Computed values

| Crystal | Functional | Shear modulus [GPa] | Young's modulus [GPa] | Poisson ratio | Density [g/cm³] | Hydrostatic bulk modulus [GPa] | Universal anisotropy index | measured |
|---|---|---|---|---|---|---|---|---|
| 1T-zirconium disulphide | r2SCAN+rVV10 | 25.6 | 62.6 | 0.22 | 3.76 | 29.5 | 5.3 | density = 3.82 g/cm³ (hexagonal, theoretical density), bulk modulus = 32.7 GPa (powder, synchrotron XRD without pressure medium) |
| gadolinium titanate pyrochlore | DFT (r2SCAN) | 107 | 273 | 0.27 | 6.58 | 202 | 0.00 | density = 6660 kg/m³, bulk modulus = 176 GPa (high-pressure X-ray diffraction) |